| formula | symmetry | system | theory | remark | result | experiment |
|---|---|---|---|---|---|---|
| C2H10As2N2O4 | C2/c | Cl on O's site, site 8f at 0.2 0.1 0.2, in equilibrium with the phases into which the crystal would decompose | r²SCAN+rVV10 with HSE06 band edges | - | formation energy with Fermi level in mid gap 1.90 eV | - |
| Rb2LiDyCl6 | P2_1/c | - | r²SCAN+rVV10 | 4f levels left out | energy above hull 0.0 meV/atom; density 3.43 g/cm³ | - |
| CuPt-ordered GaAs0.5P0.5 | - | holes | HSE06 with spin–orbit coupling | - | highest power factor over relaxation time (300 K) 8.4 ×10¹⁰ W/(m K² s); highest power factor over relaxation time (600 K) 29 ×10¹⁰ W/(m K² s); highest power factor over relaxation time (900 K) 57 ×10¹⁰ W/(m K² s) | - |
| Zr2Au3Al4 | Cmce | - | DFT (r2SCAN) | - | volume 17.6 Å³/atom | - |
| Cu2FeInS4 | I-42m | - | DFT (r2SCAN) | without LO-TO splitting | top optical phonon 348 cm-1 | - |
| ZrRu2IrB | P4/mmm | - | DFT (r2SCAN) | - | energy of formation -0.64 eV/atom | - |
| B2 TiOs | - | (310)-oriented surface | DFT (r2SCAN) | - | work function 3.78 eV | - |
| Rb2ZrS3 | Cmcm | - | r²SCAN+rVV10 | - | field gradient Vzz (Rb) -3.37 ×10²¹ V/m²; field gradient's asymmetry (Rb) 0.74; quadrupole coupling size (Rb) 10.9 MHz; highest NQR line (Rb) 5.92 MHz; field gradient Vzz (Zr) 3.71 ×10²¹ V/m²; field gradient's asymmetry (Zr) 0.64 | - |
| YPdAs | Pnma | electron carriers | HSE06 with spin–orbit coupling | - | highest power factor over relaxation time (300 K) 12 ×10¹⁰ W/(m K² s); highest power factor over relaxation time (600 K) 34 ×10¹⁰ W/(m K² s); highest power factor over relaxation time (900 K) 53 ×10¹⁰ W/(m K² s) | - |
| Cr3Si-type Ti3Pt | - | - | DFT (r2SCAN) | - | states at the Fermi level 0.71 per eV per atom | - |
| IrCu2Zn8 | Immm | - | DFT (r2SCAN) | - | states at the Fermi level per eV per atom of its element (Ir 5d) 0.45; states at the Fermi level per eV per atom of its element (Cu 3d) 0.054; states at the Fermi level per eV per atom of its element (Zn 3d) 0.007 | - |
| Zr3Ir2CuZnGa2 | Amm2 | - | DFT (r2SCAN) | - | quadrupole coupling size (Zn) 9.01 MHz; highest NQR line (Zn) 2.47 MHz; field gradient Vzz (Ga) -5.15 ×10²¹ V/m²; field gradient's asymmetry (Ga) 0.98; quadrupole coupling size (Ga) 21.3 MHz; highest NQR line (Ga) 12.2 MHz | - |
| Hg3V2O6 | P-1 | (10-1)-oriented surface | DFT (r2SCAN) | - | surface energy 0.41 J/m2 | - |
| YCr2Si2C | P4/mmm | - | DFT (r2SCAN) | - | interband ε2 (0.5 eV) 57; interband ε2 (0.75 eV) 53; interband ε2 (1 eV) 35; interband ε2 (1.25 eV) 23; interband ε2 (1.5 eV) 21; interband ε2 (2 eV) 14 | - |
| Rb2Ba3Cu2Sb2S10 | C2/m | - | hybrid DFT (HSE06) | - | electronic permittivity 5.25; refractive index 2.29; birefringence 0.281; reflectance below the gap 0.154; electronic polarisability 67.9 Å³ per formula unit | - |
| Cu3Ag | P4/nmm | - | DFT (r2SCAN) | - | percent change of axes for 1 percent of volume (a) 0.26; percent change of axes for 1 percent of volume (c) 0.49 | - |
| Ba2SrTeO6 | C2/m | calculated at 300 K | DFT (r2SCAN) | - | lattice thermal conductivity 1.0 W/(m K); isotopically pure lattice thermal conductivity 1.0 W/(m K); lattice thermal conductivity in 100 nm grains 0.97 W/(m K); lattice thermal diffusivity 0.47 mm²/s; isochoric heat capacity 2.12 MJ/(m³ K); heat capacity weighted anharmonic linewidth percent of frequency 6.3 | - |
| Cu2InAlSeS3 | P1 | - | DFT-PBEsol | - | volume 20.1 Å³/atom | - |
| Zr6BSb2 | P-62m | - | DFT (r2SCAN) | - | mean Bader charge (Zr) 0.95 e; mean Bader charge (B) -2.04 e; mean Bader charge (Sb) -1.84 e | - |
| NiAsO4 | I4_1md | - | r²SCAN+U | - | net moment 0.17 μB/atom | - |
| hexagonal Cd (0001)/cubic Si (111) stack | - | - | r²SCAN+rVV10 with HSE06 band edges | this method failed a lab check: a barrier's change between two metals on one substrate | electron barrier 0.76 eV; hole barrier 0.35 eV | Cd on Si: Schottky barrier for electrons 0.78 eV (n-type Si, electrochemically deposited polycrystalline metal, I-V) |
| rock-salt cerium monoxide | - | (001)-oriented surface, 7.4 Å slab | MACE-MPA-0 (machine-learned potential) | - | surface energy 0.93 J/m2 | - |
| YMg5Ir2 | Immm | - | DFT (r2SCAN) | - | colour CIELAB (L*) 82; colour CIELAB (a*) -1; colour CIELAB (b*) 6; colour CIELAB (C*) 7 | - |
| Rb2RaCd2O4 | C2/m | - | DFT (r2SCAN) | - | nearest neighbours (Cd–O) 2.10 Å; nearest neighbours (Ra–O) 2.74 Å; nearest neighbours (Rb–O) 2.87 Å | - |
| Nd2Ti2O5S2 | I4/mmm | Mg on Nd's site | r²SCAN with HSE06 band edges | further charges may be stable; 4f levels left out | transition level above valence band (0/-1) 0.28 eV; transition level below conduction band (0/-1) 1.75 eV | - |
| TlAsClF3 | P-1 | - | r²SCAN shifted to the HSE06 gap | - | onset of direct absorption at 1 per μm 5.10 eV; calculated onset above band gap 0.23 eV; onset of direct absorption at 10 per μm 5.35 eV; direct absorption at 589 nm 0.00 per μm; efficiency of an ideal solar cell 0.5 μm thick by direct absorption 0.0 % | - |
| Nb6Fe7 | R-3m | at a pressure of 8 GPa | PBEsol+DMFT | - | largest lasting moment of a d shell in the paramagnet 0.601 μB; largest instantaneous moment of a d shell 1.875 μB; mass enhancement of the quasiparticles 1.600 | - |
| ThSnNSeI | Pmmn | temperature: 600, bands: hse06, carriers: holes, doping: 19 | strained cells' stresses (r²SCAN+rVV10) | - | longitudinal modulus, as AMSET was given it 63 GPa | - |
| Sr2FeTaO6 | P2_1/c | calculated at 600 K | r²SCAN+U | - | median free path (heat carriers) 1.4 nm; median speed (heat carriers) 2.5 km/s; median lifetime (heat carriers) 0.80 ps | - |
| AsTeBr | C2/m | - | r²SCAN+rVV10 | - | energy of formation -0.23 eV/atom | - |
| sørensenite (Na4Be2SnSi6O18·2H2O) | - | - | DFT (r2SCAN) | - | energy above hull 0.0 meV/atom; cohesive energy 5.45 eV/atom; density 2.94 g/cm³; formation energy with spin-orbit coupling -2.491 eV/atom | density 2.9 g/cm³ (sorensenite, single crystal, calculated from X-ray cell) |
| C6N3S2F8 | P-1 | - | r²SCAN+rVV10 | - | volume 12.6 Å³/atom | volume 13.54 Å³/atom (173 K, diffraction) |